The electron affinity of tellurium is 1.97 eV.

The electron affinity of osmium is 1.08 eV.

The element rhodium has an electron affinity of 1.14 eV.

For germanium, the electron affinity is 1.23 eV.

For iridium, the electron affinity is 1.56 eV.

What is the electron affinity of terbium? It is 0.13 eV.

The electron affinity of the iron atom is 0.15 eV.

What is the electron affinity of tin? It is 1.11 eV.

What is the electron affinity of magnesium? It is zero or negative, since the atom doesn't bind an extra electron.

Radon has no positive electron affinity: its atomic anion is unbound.